First-principles data

Li3Sc2Al2B2 in P-6m2 was studied in DFT-PBE, where its density equals 2.06 g/cm³, its energy above competing phases equals 110 meV/atom, its cohesive energy equals 3.94 eV/atom and its states at Fermi level equals 0.57 per eV per atom.

V3Mo3Si2 in R32 was studied in DFT (r2SCAN), where its volume equals 14 Å³/atom.

Within DFT (r2SCAN), AlIn2PAs2 in #119 is found to have a lattice constant a of 4.164 Å, a lattice constant c of 17.69 Å, a density of 4.737 g/cm³ and a mean distance to the nearest neighbour of 2.516 Å.

Within DFT-PBE, ordered Hf0.5Ti0.5Ge in #38 is found to have a volume of 18 Å³/atom.

A freestanding sheet of ordered WSe1.5S0.5 in #8 (1L nanosheet) was studied in PET-OMAD-S+D3(BJ) (machine-learned potential), where its cleavage energy equals 0.9 J/m2.

Within DFT (r2SCAN), OsO2 (osmium(IV) oxide) in #136 is found to have a density of states within about 0.2 eV of the Fermi level of 0.377 states/eV per atom.

hcp Mg in P63/mmc was studied in EAM (force field), where its volume equals 23 Å³/atom. As measured, it has a volume of 23.79 Å³/atom (diffraction).

The (110) facet of ordered Ge0.5Si0.5O2 in #20 (d_slab = 5.0 Å) was studied in PBE0@PBE, where its surface ionization energy equals 10.2 eV.

Hf2Si2SeS in #99 was studied in DFT (r2SCAN), where its density equals 8.28 g/cm³, its energy above competing phases equals 13 meV/atom, its cohesive energy equals 5.76 eV/atom and its states at Fermi level equals 0.09 per eV per atom.

L1₁-ordered CuPt (+1% (0001) biaxial strain) was studied in PET-MAD-S 1.6 (machine-learned potential), where its lowest optical phonon at the zone centre (negative if imaginary) equals 121.7 cm⁻¹.

BiAuAs6P8 in #62 (temperature: 300) was studied in Boltzmann equation in PET-MAD, on a structure that the potential relaxed and DFT didn't, where its mean lattice thermal conductivity at 300 K by the Boltzmann equation in a learned potential equals 0.66 W/(m K), its lattice thermal conductivity in its best direction at 300 K by the Boltzmann equation in a learned potential equals 1.72 W/(m K), its lattice thermal conductivity in its worst direction at 300 K by the Boltzmann equation in a learned potential equals 0.13 W/(m K), its ratio of the best direction's lattice thermal conductivity to the worst's at 300 K by the Boltzmann equation in a learned potential equals 13.63, its mean lattice thermal conductivity with one isotope of each element at 300 K by the Boltzmann equation in a learned potential equals 0.66 W/(m K) and its mean width of the phonons, as a share of their frequency, at 300 K by the Boltzmann equation in a learned potential equals 6.5 %.

Within PBE+D3(BJ), a freestanding sheet of WTa2S6 in #8 (2-layer) is found to have a cleavage energy of 0.6 J/m2.